With r²SCAN, we obtain for Ra2ZnF6 [I4/mmm] a computed bandgap of 5.5 eV. With r²SCAN, we obtain for BaRuGa3 [Pm-3m] a bulk elastic modulus of 82 GPa. Calculations on K2ThS3 [C2/m] with r2SCAN+rVV10 yield an n-type DOS effective mass of 1.2 m₀, a conduction-band effective DOS at room temperature of 3.4e+19 cm^-3, an energy distance from the lowest conduction band to the next of 0.23 eV, an effective mass of a hole (m*_h) of 4.5 m₀, a hole DOS mass m_dh of 9.1 m₀ and an effective density of states at the valence band edge at room temperature of 6.9e+20 cm^-3. With r2SCAN+rVV10, we obtain for C6H8MnN8O4 [Pnnm] a computed bandgap of 1.7 eV. Calculations on MnCo4MgAl2 [Pmmm] with HSE (remark: doubtful: the cell isn't fully relaxed) yield a volume per atom of 14 Å^3/atom. With r²SCAN, we obtain for Pd2BiTe [P-6m2] a bulk elastic modulus of 102 GPa. Calculations on Na2Si2Se5 [Cmcm] with r2SCAN+rVV10 yield a c-axis hole mass m_h,c of 0.59 m₀, an a-axis hole effective mass of 2.4 m₀ and a hole effective mass along the b axis of 3.5 m₀. Calculations on Mg5Pt6Ag [Immm] with r²SCAN yield an ε′(633 nm) of -6.7 and an ε_2 at 633 nm of 18. Calculations on Cr2CoRu [Pmmm] with r²SCAN yield a mean local plus induced spin moment per Co atom of 2.54 μ_B. With r2SCAN+rVV10 with HSE06 band edges, we obtain for TbMg(100) [Pm-3m]/BaHCl(001) [P4/nmm] (remark: this method failed a lab check: a barrier's change between two metals on one substrate; 4f levels left out) a Schottky barrier to the conduction band of 0.45 eV and a Schottky barrier to the valence band of 3.99 eV. With r²SCAN, we obtain for kyawthuite (BiSbO4) [C2/c] a vibrational free energy F_vib at T = 50 K of 63 meV per atom, a vibrational free energy F_vib at T = 100 K of 61 meV per atom, a vibrational free energy F_vib at T = 200 K of 50 meV per atom, a vibrational free energy F_vib at T = 298 K of 32 meV per atom, a vibrational free energy F_vib at T = 600 K of -61 meV per atom and a vibrational free energy F_vib at T = 1000 K of -240 meV per atom. With r2SCAN+rVV10, we obtain for BaSn3As3 [R-3] a PDOS(E_F) of barium 5d orbitals per eV per atom of Ba of 0.092, a PDOS(E_F) of tin 5s orbitals per eV per atom of Sn of 0.075, a PDOS(E_F) of tin 5p orbitals per eV per atom of Sn of 0.084, a PDOS(E_F) of arsenic 4s orbitals per eV per atom of As of 0.004 and a PDOS(E_F) of arsenic 4p orbitals per eV per atom of As of 0.11. With r²SCAN, we obtain for NiPt3 [P4/mmm] a total DOS at the Fermi energy calculated with SOC of 0.79 per eV per atom and a cohesion energy calculated with SO coupling of 5.09 eV atom⁻¹. With PBEsol+DMFT at 600 K with a fixed double counting, paramagnetic, we obtain for V2CrFe3Si2 [Pn-3m] (double counting: fixed, bands: pbesol, kelvin: 600) a PM-state E_gap (DMFT) of 0.0 eV, a DFT+DMFT mass enhancement factor of 1.44, a γ_DMFT per f.u. of 11.8 mJ/(mol K²), a maximum persistent local moment μ_loc (one Cartesian component, paramagnetic DMFT) of 0.31 μ_B and a maximum root-mean-square z component of the instantaneous local moment in DMFT of 1.90 μ_B. With Stillinger-Weber (force field), we obtain for CdHgSTe [Cm] (+3.6% shear, axes [010] and [001]) a lowest Γ-point phonon frequency excluding acoustic modes (imaginary reported as negative) of 49.09 1/cm. Calculations on AgCrHfS4 [Imma] with r²SCAN yield a shear modulus of 28.0 GPa, a modulus of elasticity of 75.3 GPa, a ν of 0.35, a density of 5.43 g cm⁻³, a K of 81.0 GPa and a universal elastic anisotropy index of 0.58. Calculations on a (010) surface slab of MgIn3Sn2 (~14 Å thick, indexed on the ordered crystal's axes, outermost Sn replaced by Ge) with LDA yield a work function Φ of 4.3 eV. With r²SCAN, we obtain for V2CrRu [P4/mmm] a shear modulus of 110 GPa, a modulus of elasticity of 270 GPa, a ν of 0.23, a density of 8.20 g cm⁻³, a K of 169 GPa and a universal elastic anisotropy index of 0.28. With HSE, we obtain for CaSnTeO6 [P312] a high-frequency dielectric constant of 3.23, a RI of 1.80, a Δn of 0.171, a below-bandgap Fresnel reflectance of 0.081 and an optical polarizability of 12.3 Å³ per formula unit. Experimentally, PdSeO3 (P21/m) has an optical gap of 2.71 eV (nanostructure, 2 layers, UV-vis absorption). With HSE, we obtain for PdSeO3 [Pnma] a computed E_g^dir of 3.15 eV and a computed fundamental gap including spin–orbit effects of 2.80 eV. Calculations on TiCoRuZn [P4mm] with r2SCAN with spin–orbit coupling yield a magnetic anisotropy constant K of -0.55 MJ/m³ and a magneto-crystalline anisotropy energy E_MCA of -0.18 meV per magnetic atom. Calculations on Cd2SnGeP4 [I-4] with r2SCAN with spin–orbit coupling (remark: The undoped crystal's own electrons and holes change the coefficient by 10 μV/K or more up to 10¹⁸ per cm³ at 900 K, and the second set's often at heavier doping and lower temperature too. Those values hang on the gap, and on giving electrons and holes the same relaxation time. r2SCAN usually makes a gap too narrow. HSE06 gives these bands a gap of 1.44 eV) yield an undoped electrical conductivity over relaxation time along the a axis at 600 K of 0.00017 ×10¹⁸ per Ω m s, an undoped electrical conductivity over relaxation time along the a axis at 900 K of 0.0093 ×10¹⁸ per Ω m s, an intrinsic σ/τ along c at 600 K of 0.00019 ×10¹⁸ per Ω m s and an intrinsic σ/τ along c at 900 K of 0.0099 ×10¹⁸ per Ω m s. Calculations on R3m GeTe(11-20) on I-42d AgGaTe2(110) with r2SCAN+rVV10 yield a work of interfacial separation of 0.68 J/m², a closest atomic contact across the interface of 2.64 Å and an interface dipole of 0.05 eV. With r2SCAN+rVV10, we obtain for MgSb2 [P2_1/c] a volume per atom of 35 Å^3/atom. Calculations on Pd12Au3Sb [P4/mmm] with GAM yield a N(E) within ~0.4 eV of E_F of 1.046 states/eV per atom. Calculations on Cu4TiTe4 [I-42m] with r²SCAN yield a C11 of 82.9 GPa, a C12 of 41.6 GPa, a C13 of 44.1 GPa, a C33 of 90.1 GPa, a C44 of 33.4 GPa and a C66 of 37.9 GPa. Calculations on ScMg2 [Cmcm] with r²SCAN (remark: without LO-TO splitting) yield an ω_max(Γ) of 265 1/cm. Calculations on (H3O)Fe(AsF6)2F [Pnma] with r2SCAN+U+rVV10 yield an average Bader volume of Fe of 9.9 Å³, an average Bader volume of H of 1.4 Å³, an average Bader volume of As of 5.0 Å³, an average Bader volume of O of 16.3 Å³ and an average Bader volume of F of 14.2 Å³. With PBEsol+D3, we obtain for Ag3TeS3F [R3m] a volume per atom of 22 Å^3/atom. Calculations on Sn3SiO8 [P2/m] with vdW-DF3-opt1 yield a computed bandgap of 1.2 eV. With r²SCAN, we obtain for TiV6Al2 [C2/m] a logarithmic derivative of the magnetic moment with respect to volume of 2.94 and a K of 126 GPa. With r2SCAN with HSE06 band edges, we obtain for B(Si) in BaSiF6 [R-3m] a zero-phonon line energy E_ZPL for capture of an electron by the defect with charge 0 of 7.68 eV, a Franck-Condon shift d_FC for capture of an electron by a center of charge 0 of 1.78 eV, a mean phonon energy E_ph for capture of an electron by the 0 charge state of 53 meV, a S (Huang–Rhys, lower bound) for e⁻ capture at q = 0 of 33.4, a classical electron capture barrier for charge state 0 of 4.90 eV and a peak photon energy emitted if electron capture by the 0 charge state is radiative of 5.90 eV.